First-principles data

O8 Pb3 Sr2 (C2/m, No. 12); r²SCAN; modulus of rigidity (G): 34.6 GPa; Young's modulus of elasticity: 92.6 GPa; ν: 0.34; density: 7.20 g/cc; bulk modulus: 92.6 GPa; Ranganathan–Ostoja-Starzewski anisotropy index: 0.58
Ga1 In1 Te4 Zn1 (I-4, No. 82); r2SCAN+rVV10; modulus of rigidity (G): 19.9 GPa; Young's modulus of elasticity: 50.1 GPa; ν: 0.26; density: 5.70 g/cc; bulk modulus: 34.9 GPa; Ranganathan–Ostoja-Starzewski anisotropy index: 0.86
Fe2 Pd9 V1 (P4/mmm, No. 123); r²SCAN; modulus of rigidity (G): 76.2 GPa; Young's modulus of elasticity: 201 GPa; ν: 0.32; density: 10.7 g/cc; bulk modulus: 187 GPa; Ranganathan–Ostoja-Starzewski anisotropy index: 0.85
Ag2MgGeTe4 (I-42m); r2SCAN+rVV10; modulus of rigidity (G): 13.1 GPa; Young's modulus of elasticity: 35.8 GPa; ν: 0.37; density: 5.43 g/cc; bulk modulus: 44.9 GPa; Ranganathan–Ostoja-Starzewski anisotropy index: 0.83
Ca2 La1 Se4 Y1 (P2/m, No. 10); r2SCAN+rVV10; modulus of rigidity (G): 39.6 GPa; Young's modulus of elasticity: 99.1 GPa; ν: 0.25; density: 5.04 g/cc; bulk modulus: 65.9 GPa; Ranganathan–Ostoja-Starzewski anisotropy index: 1.3
Au1 Ga4 Ni3 Y2 (P-4m2, No. 115); r²SCAN; modulus of rigidity (G): 36.7 GPa; Young's modulus of elasticity: 99.9 GPa; ν: 0.36; density: 8.21 g/cc; bulk modulus: 118 GPa; Ranganathan–Ostoja-Starzewski anisotropy index: 0.51
CoScTe (F-43m); r²SCAN; modulus of rigidity (G): 74 GPa; Young's modulus of elasticity: 184 GPa
Be3 Ti1 (R-3m, No. 166); r²SCAN; modulus of rigidity (G): 119 GPa; Young's modulus of elasticity: 273 GPa; ν: 0.15; density: 3.04 g/cc; bulk modulus: 129 GPa; Ranganathan–Ostoja-Starzewski anisotropy index: 0.06; vs measured: density = 3.008 g/cm³ (X-ray density)
Au1 In2 Pd1 (Fm-3m, No. 225); r2SCAN+rVV10; modulus of rigidity (G): 17 GPa; Young's modulus of elasticity: 48 GPa
Mg1 O2 V1 (R-3m, No. 166); r2SCAN+U; modulus of rigidity (G): 121 GPa; Young's modulus of elasticity: 294 GPa; ν: 0.22; density: 4.61 g/cc; bulk modulus: 175 GPa; Ranganathan–Ostoja-Starzewski anisotropy index: 0.15
Ge1 Ir2 Sb1 Ta1 Zr1 (P-4m2, No. 115); r²SCAN; modulus of rigidity (G): 79.8 GPa; Young's modulus of elasticity: 209 GPa
Li2Ni2N (P4/mmm); r²SCAN; modulus of rigidity (G): 58 GPa; Young's modulus of elasticity: 148 GPa
Hf1 Te3 (P2_1/m, No. 11); r2SCAN+rVV10; modulus of rigidity (G): 19.2 GPa; Young's modulus of elasticity: 48.6 GPa; ν: 0.26; density: 8.00 g/cc; bulk modulus: 32.5 GPa; Ranganathan–Ostoja-Starzewski anisotropy index: 2.3; vs measured: bulk modulus = 45.3 GPa (295 K, high-pressure synchrotron powder diffraction)
Hg1 K2 O6 Te2 (P-1, No. 2); r²SCAN; modulus of rigidity (G): 16 GPa; Young's modulus of elasticity: 43 GPa
Ag1 K1 N2 O6 (P2_1/c, No. 14); r²SCAN; modulus of rigidity (G): 10.7 GPa; Young's modulus of elasticity: 28.2 GPa; ν: 0.32; density: 3.28 g/cc; bulk modulus: 24.9 GPa; Ranganathan–Ostoja-Starzewski anisotropy index: 0.48; vs measured: Ag1 K1 N2 O6 (monoclinic): density = 3.219 g/cm³
shcherbinaite (V2O5); r2SCAN+rVV10; modulus of rigidity (G): 40 GPa; Young's modulus of elasticity: 102 GPa